Calculated properties

According to r2SCAN+rVV10, cubic neptunium monotelluride (Fm-3m, no. 225) has a volume of 30.8 Å³/atom.
According to DFT-r2SCAN, HfNbCu2Si4 (P4mm) has a volume of 14.5 Å³/atom.
At the r2SCAN+D4 level, Ta6Nb7Te26 (R-3c) shows a volume of 29.1 Å³/atom.
At the DFT-r2SCAN level, PdSc7B24O48 (P1) shows a volume of 11.3 Å³/atom.
At the r2SCAN+rVV10 level, orthorhombic Ag2AsSe3 (Imm2, no. 44) shows a volume of 25.2 Å³/atom.
At the DFT-PBEsol level, AlLiF6 (Fm-3m) shows a volume of 13.2 Å³/atom.
At the DFT-HSE06 level, cubic MnZn12 (Im-3, no. 204) (remark: doubtful) shows a volume of 15.9 Å³/atom.
At the PET-MAD-S 1.6 (machine-learned potential) level, Nb3Ta (Fm-3m) shows a volume of 18.2 Å³/atom.
At the DFT-r2SCAN level, L12 tantalum trialuminide shows a volume of 15.7 Å³/atom. Experimentally, TaAl3 (I4/mmm) has a volume of 15.75 Å³/atom (293 K, diffraction).
According to DFT-r2SCAN, monoclinic Ba2Cm(BO3)2Cl (P2_1/m, no. 11) has a volume of 16.7 Å³/atom.
At the DFT-r2SCAN level, orthorhombic La2Mg4CoRh (Amm2, no. 38) shows a volume of 23.1 Å³/atom.
At the r2SCAN+rVV10 level, triclinic Cs2RhNp2Se6 (P-1, no. 2) shows a volume of 32.0 Å³/atom.
According to r2SCAN+rVV10, monoclinic ZnPdO3 (C2/m, no. 12) has a volume of 11.1 Å³/atom.
According to r2SCAN+rVV10, Rb2Ga2Te3 (C2/m) has a volume of 36.0 Å³/atom.
According to r2SCAN+U, tavorite iron(III) sulfate fluoride (C2/c, no. 15) has a volume of 11.9 Å³/atom.
According to DFT-r2SCAN, triclinic calcium pyroniobate (P-1, no. 2) has a volume of 14.8 Å³/atom. Measurements on Ca2Nb2O7 (Pna21) find a volume of 12.72 Å³/atom (diffraction).
At the DFT (LDA) level, SrC2 (C2/m) shows a volume of 18.1 Å³/atom. Measurements on SrC2 (I4/mmm) find a volume of 19.09 Å³/atom (diffraction).
At the PET-OMAD-S (machine-learned potential) level, monoclinic In2HfCl2Br4 (C2/m, no. 12) shows a volume of 29.6 Å³/atom.
According to DFT-r2SCAN, hexagonal Ti4AuAsC2 (P-6m2, no. 187) has a volume of 13.6 Å³/atom.
At the DFT-PBEsol level, orthorhombic VFe5 (Cmmm, no. 65) shows a volume of 10.4 Å³/atom.
According to DFT-r2SCAN, orthorhombic LaSnS3 (Pnma, no. 62) has a volume of 22.8 Å³/atom.
At the DFT-r2SCAN level, orthorhombic Rb2CdPb (Cmcm, no. 63) shows a volume of 43.0 Å³/atom.
According to PBEsol+D3(BJ), orthorhombic CaHN (Ama2, no. 40) has a volume of 10.3 Å³/atom.
According to DFT (LDA), trigonal HfSnTe4 (P3m1, no. 156) has a volume of 29.3 Å³/atom.